Crystal; Space group; Method; Volume [Å³/atom]; experiment
monoclinic sodium cuprate(III); C2/m; HSE06; 12; volume 11.45 Å³/atom (diffraction)
tetragonal GeNaZn; P4/nmm; optB88-vdW; 20; -
cubic nickel disilicide; Fm-3m; PBEsol; 13; volume 13.17 Å³/atom (diffraction)
orthorhombic O6SbSn2V; Pmm2; PBEsol; 14; -